DFT results

| formula | space group | case | measured | method | remark | result |
|---|---|---|---|---|---|---|
| half-Heusler LiAlSn | F-43m | - | - | DFT-r2SCAN | - | m*_DOS (electrons) 0.91 mₑ; effective DOS Nc (T = 300 K) 2.2e+19 per cm³; gap to the next-higher conduction band 0.26 eV; effective mass of a hole (m*h) 0.16 mₑ; m*_DOS,h 0.74 mₑ; NV (300 K) 1.6e+19 per cm³ |
| SrAl2Sb2O7 | R32 | at 300 K | - | DFT-r2SCAN | - | frequency ω at which the normalized cumulative κL reaches 50% 47 cm-1; frequency ω at which the normalized cumulative κL reaches 90% 120 cm-1 |
| Sc2Co3Ga | R-3m, rhombohedral | uniaxially strained by +1% along [1-100] | - | DFT-PBEsol | - | density of states within about 0.2 eV of the Fermi energy 1.196 states/eV per atom; E_strain 0.794 meV per atom; applied uniaxial stress (σ > 0 for tension) 1.915 GPa |
| SrCuZn2Ga | Imm2, orthorhombic | - | - | DFT-r2SCAN | - | ωp 5.71 eV; square root of the mean-square Fermi velocity 7.17 ×10⁵ m/s; resistivity–mean free path product (ρλ) 11.7 ×10⁻¹⁶ Ω m²; smallest intraband plasma frequency 4.94 eV; maximum plasma frequency 6.08 eV; product of bulk resistivity and mean free path (ρ0λ) along the optimal axis 9.96 ×10⁻¹⁶ Ω m² |
| BaAl2O(BO3)2 | R32, rhombohedral | - | - | DFT-r2SCAN | - | specific heat c at T = 300 K 0.580 J/(g K) |
| Cs2GeOSeS | C2/m, monoclinic | - | - | r2SCAN+rVV10 shifted to the HSE06 gap | - | refractive index along the b axis at 589 nm 1.82; refractive index at 63° from [001] at a wavelength of 589 nm 1.93; refractive index n at 23° from [100] (λ = 589 nm) 2.09 |
| GaRuO4 | P21/c | - | - | DFT-r2SCAN | - | formation energy from the elements -1.47 eV/atom |
| Ba5PdSe4 | I4/mmm, tetragonal | - | - | r2SCAN+rVV10 | - | energy above the hull (EAH) 43 meV per atom; crystal binding energy relative to isolated atoms 4.62 eV/atom; crystal density 5.18 g/cm^3 |
| (10-10)-oriented hexagonal Mn3Ge surface | P63/mmc, hexagonal | - | - | DFT-r2SCAN | - | E_surf 1.26 J/m^2 |
| HfOsIrGa | F-43m, cubic | - | - | DFT-r2SCAN | - | volume per atom 15.4 Å3/atom |
| P63/mmc Pm(0001) on F-43m AlP(110) | - | - | - | r2SCAN+rVV10 | this method failed a lab check: work of separation | work of separation 2.36 J/m^2 |
| Ho2CuGe6 | Amm2, orthorhombic | - | - | DFT-r2SCAN | - | density of states at the Fermi level 0.21 per eV per atom |
| Be4OsGe | F-43m | - | - | DFT-PBEsol | - | bulk modulus B 187 GPa |
| Li8N2Se | I41md, tetragonal | Li 1s core level, reference: lithium, in space group 229 | - | DFT-r2SCAN | - | binding energy with respect to the top of the valence band 53.73 eV; XPS binding energy shift -0.97 eV; initial-state component of the XPS chemical shift -2.36 eV; screening correction to the initial-state core-level shift 1.38 eV |
| YPd3Au4 | Immm, orthorhombic | - | - | DFT-PBEsol | without LO-TO splitting | highest Γ-point phonon frequency 190 cm-1 |
| Tl2Cu2SnS4 | Ibam, orthorhombic | - | - | DFT-r2SCAN | - | C11 55.0 GPa; C12 35.0 GPa; C13 33.8 GPa; C22 52.9 GPa; C23 21.3 GPa; C33 58.5 GPa |
| Na2UPuN4 | P2/m, monoclinic | - | - | DFT-r2SCAN | - | mean Na Bader volume 9.0 Å³; mean U Bader volume 15.9 Å³; mean Pu Bader volume 17.6 Å³; mean N Bader volume 16.9 Å³ |
| Ag2AuIn | P4/mmm, tetragonal | using the Pd2AuIn cell parameters | - | HISS | - | frequency of the lowest Γ-point optical mode (negative values denote imaginary frequencies) 86.50 cm-1 |
| single-layer InSe supported on Ag(111) | - | - | - | r2SCAN+rVV10 | - | unrelaxed work of adhesion 0.587 J/m^2; interlayer distance 2.683 Å; work function Φ of the contact 4.357 eV; vacuum level with the sheet relative to that without it -0.069 eV |
| GdPd | Cmcm, orthorhombic | - | volume 22.41 Å³/atom (diffraction) | revPBE | - | volume per atom 23.8 Å3/atom |
| CaZnGe | P-6m2, hexagonal | - | - | r2SCAN+SOC | The undoped crystal's own electrons and holes change the coefficient by 10 μV/K or more up to 10²¹ per cm³ at 300 K, up to 10²¹ at 600 K and up to 10²¹ at 900 K, and the second set's often at heavier doping and lower temperature too. Those values, of which some even have their sign reversed, hang on the overlap, and on giving electrons and holes the same relaxation time. r2SCAN can close a real gap. HSE06 gives these bands no gap | S_undoped(300 K) with DOS scattering 30 μV K⁻¹; S_undoped(600 K) with DOS scattering 66 μV K⁻¹; S_undoped(900 K) with DOS scattering 62 μV K⁻¹ |
| Na2ThTe3 | C2/m, monoclinic | - | - | r2SCAN+rVV10 | - | m*_DOS (electrons) 0.87 mₑ; effective DOS Nc (T = 300 K) 2e+19 per cm³; gap to the next-higher conduction band 0.28 eV; effective mass of a hole (m*h) 1.4 mₑ; m*_DOS,h 3.9 mₑ; NV (300 K) 1.9e+20 per cm³ |
| C5H13ClN2O2S | P21/m | - | - | r2SCAN+rVV10 | - | carbon 2p occupation number per atom 3.0; centre of gravity of the occupied C 2p states with respect to the top of the valence band -5.04 eV; hydrogen 1s occupation number per atom 0.6; centre of gravity of the occupied H 1s states with respect to the top of the valence band -5.35 eV; oxygen 2p occupation number per atom 4.8; centre of gravity of the occupied O 2p states with respect to the top of the valence band -3.22 eV |
| BaCrF6 | C2/m, monoclinic | - | - | r2SCAN+U | - | Cr NQCC (absolute value) 40.5 MHz; Cr NQR frequency ν_NQR (highest line) 20.4 MHz |